* GaPd$_{3}$Ca$_{2}$Ge$_{4}$ (P-4m2): r2SCAN Poisson ratio 0.39, density 6.68 g/cm³, hydrostatic bulk modulus 89.7 GPa
* Ba3In2Ga2 (Immm): r2SCAN electrons per atom (filled shells, Ga 4s) 1.2, band centre from the Fermi level (filled shells, Ga 4s) -6.04 eV, electrons per atom (filled shells, Ga 4p) 2.5, band centre from the Fermi level (filled shells, Ga 4p) -1.96 eV
* CdS (P6$_{3}$mc), Cd self-interstitial, at the defect's most favorable μ limit: r2SCAN+rVV10 with HSE06 band edges (remark: further charges may be stable) formation energy with Fermi level in mid gap 0.80 eV
* Fe$_{6}$Mn$_{2}$CaSr$_{7}$O$_{24}$ (Amm2): r2SCAN+U magnetisation 0.78 T, spin polarisation at Fermi level 62 %
* HfCrTe$_{4}$ (P2/m): r2SCAN+DMFT at 600 K with a fixed double counting magnetic ions' share of the states at the poorer edge of the gap by DMFT, taken as 0 if there is no gap or a wide band sets it 0.00 %, mean lasting moment of the Cr atoms by DMFT 3.17 μB
* Ce2H2IBr3 (P3m1): r2SCAN+rVV10 energy above hull 1 meV/atom, cohesive energy 4.07 eV/atom, density 5.24 g/cm³, formation energy with spin-orbit coupling -1.654 eV/atom
* L21 HfFe$_{2}$Si: r2SCAN electrons per atom (filled shells, Fe 3d) 7.1, band centre from the valence band top (filled shells, Fe 3d) -1.58 eV, electrons per atom (filled shells, Hf 5d) 3.3, band centre from the valence band top (filled shells, Hf 5d) -3.00 eV, electrons per atom (filled shells, Si 3p) 3.0, band centre from the valence band top (filled shells, Si 3p) -4.19 eV
* Ca3MgO (Pm-3m): r2SCAN density of states within about 0.2 eV of the Fermi level 0.518 states/eV per atom
* Mg3Si6As8 (P4332): r2SCAN shear modulus 29.6 GPa, Young's modulus 74.4 GPa, Poisson ratio 0.25, density 3.53 g/cm³, hydrostatic bulk modulus 50.5 GPa, universal anisotropy index 0.30
* LiC$_{2}$HO$_{2}$ (P-1), -1.5% uniaxial deformation along [100]: PBEsol (remark: without LO-TO splitting) highest zone-center phonon frequency 3087 cm-1
* V$_{3}$Ta$_{2}$Si (P6$_{3}$/mmc): r2SCAN bulk modulus 207 GPa
* CaPbScIn (F-43m): r2SCAN density 6.457 g/cm³, mean distance to the nearest neighbour 3.239 Å, lattice constant a 7.481 Å, mean distance from the Pb site to its 8 nearest neighbours 3.239 Å
* α-B: r2SCAN volume 7.2 Å³/atom; vs expt.: volume 7.32 Å³/atom (diffraction)
* 1L-PdSe$_{2}$/1L-ZrSeS: r2SCAN+rVV10 binding energy 13.9 meV/Å², spacing 3.22 Å, interface dipole -0.103 eV
* Ag$_{3}$Cu$_{2}$La$_{2}$ (C2/m): r2SCAN field gradient Vzz (La) 4.17 ×10²¹ V/m², field gradient's asymmetry (La) 0.37, quadrupole coupling size (La) 20.7 MHz, highest NQR line (La) 4.38 MHz, field gradient Vzz (Cu) 5.28 ×10²¹ V/m², field gradient's asymmetry (Cu) 0.73
* PuTl$_{2}$I$_{4}$Br$_{2}$ (C2/m): r2SCAN+rVV10 formation energy -1.07 eV/atom